[r²SCAN+rVV10] ordered Na0.5Li0.5In0.5Ga0.5Te2 in I-4, no. 82: mass density = 4.52 g/cm^3, crystal binding energy relative to isolated atoms = 3.01 eV per atom
[optB88-vdW] Li2AuGa in F-43m: volume = 15 Å³ per atom [experiment: volume = 14.81 Å³/atom (diffraction)]
[r²SCAN] ordered Cd0.5Zn0.5Cl2 in I-4, no. 82: mass density = 3.14 g/cm^3, ΔE vs. competing phases = 46 meV atom⁻¹, crystal binding energy relative to isolated atoms = 2.62 eV per atom
[HSE06] Sb2SeTe2, neutral vacancy on the Sb sublattice (next to 6 Te) in a sheet, supercell size: 35 atoms (remark: doubtful): VBM depth below vacuum = 5.9 eV
[r²SCAN+rVV10] CeHg2F8 in I-42m, no. 121: mass density = 6.90 g/cm^3, ΔE vs. competing phases = 29 meV atom⁻¹, crystal binding energy relative to isolated atoms = 3.87 eV per atom
[PBEsol] rock-salt ScN in Fm-3m: ν_VRH = 0.192, longitudinal sound speed in the polycrystalline material = 9.948 km s⁻¹, polycrystalline transverse sound velocity = 6.145 km s⁻¹, Debye temperature from elastic wave velocities = 902.4 K [experiment: Debye temperature = 721 K]
[r²SCAN] TaNi3 in P2_1/m, no. 11: net magnetic moment μ = 0.0 μB per atom
[r²SCAN] PtCuAl in Pnma: net magnetic moment μ = 0.0 μB per atom